Computed values

When the barium cadmium arsenide Ba₂CdAs₂ [Cmc2₁] is calculated with MACE-MPA-0 (machine-learned potential), the volume is 33.5 Å³/atom. As measured, Ba2CdAs2 (Cmc21) has a volume of 32.18 Å³/atom (150 K, diffraction).
We ran r²SCAN on Ir2Au3 [P-3m1] and found that its volume is 16.2 Å³/atom.
We ran r2SCAN+U on the magnesium manganese gallium oxide MgMnGaO₄ [P4₁22] and found that its volume is 10.6 Å³/atom.
We ran MACE-MPA-0 (machine-learned potential) on MoAs₂ (molybdenum diarsenide) [C2/m] and found that its volume is 17.1 Å³/atom. Experiment gives MoAs2 (C2) a volume of 16.77 Å³/atom (diffraction).
We ran r2SCAN+U on FeO₆Si₂Sr [I4/m] and found that its volume is 13.1 Å³/atom.
We ran r²SCAN on the barium aluminum fluoride BaAlF₆ [R3̄m] and found that its volume is 13.5 Å³/atom.
When the barium silver antimonide BaAg₄Sb₃ [P4/mmm] is calculated with r2SCAN+rVV10, the volume is 25.5 Å³/atom.
When intermetallic MnFeGa [Pnma] is calculated with r²SCAN, the volume is 13.2 Å³/atom.
When intermetallic CrRu₅ [Amm2] is calculated with r²SCAN, the volume is 13.4 Å³/atom.
When AsB₄N₂P [R3m] (uniaxial [112̄0] strain of +2.4%) is calculated with HSE06, the volume is 9.3 Å³/atom.
When the gadolinium yttrium oxide GdY₁₅O₂₄ [C2] is calculated with r²SCAN, the volume is 15.0 Å³/atom.
When 1T-niobium diselenide [P3̄m1] (uniaxial [11̄00] strain of +1.2%) is calculated with GFN1-xTB (tight binding), the volume is 17.3 Å³/atom. As measured, unstrained NbSe2 (P-6m2) has a volume of 21.56 Å³/atom (diffraction).